Simulation summary

According to HSE, the (01-12) surface of CdGeO3 ilmenite [R-3] (ending in O over CdO, from the bulk band edges) has a surface ionization energy of 7.7 eV.
At the r²SCAN level, the (100) surface plane of La2SiO4Se [#57] (Se-terminated, with La beneath, from the bulk band edges) shows a surface ionization energy of 5.7 eV.
At the r2SCAN+rVV10 level, the (101) surface plane of Ba3Al2As4 [#62] (terminated by 2 Ba, with BaAs beneath, from the bulk band edges) shows a surface ionization energy of 2.9 eV.
According to r²SCAN, the (100) surface plane of NaPTeO5 [#2] (TeO2-terminated, with O beneath, from the bulk band edges) has a surface ionization energy of 6.5 eV.
At the r²SCAN level, the (001) surface of Sr2GaSbO6 [I4/m] (ending in Sr2O2 over GaSbO4, from the bulk band edges) shows a surface ionization energy of 4.1 eV.
According to r2SCAN+U, the (10-10) surface plane of CsCrF4 [#189] has a surface ionization energy of 5.6 eV.
At the HSE level, the (001) surface plane of usovite (Ba2CaMgAl2F14) (terminated by a half layer of Ca, with F beneath, from the bulk band edges) shows a surface ionization energy of 9.2 eV.
According to r²SCAN, the (11-20) surface of ZnBeMn2Ga4Mo3O16 [P3m1] has a surface ionization energy of 5.1 eV.
At the r²SCAN level, the (11-1) surface of Cs2GeO3 [C2/m] shows a surface ionization energy of 4.1 eV.
At the HSE level, the (102) surface plane of YCuOSe [#129] (CuO-terminated, with Se beneath, from the bulk band edges) shows a surface ionization energy of 4.9 eV.
At the HSE level, the (0001) surface plane of 3R-gallium(II) selenide (Se-terminated, with Ga beneath, from the bulk band edges) shows a surface ionization energy of 5.5 eV. Experimentally, GaSe (P-6m2) has a surface ionisation energy of 5.4 eV (ultraviolet photoemission in ultrahigh vacuum).
At the DFT-LDA level, the (100) surface plane of CsCaMnCl6 [#5] (t_film = 13.8 Å) shows a surface ionization energy of 6.5 eV.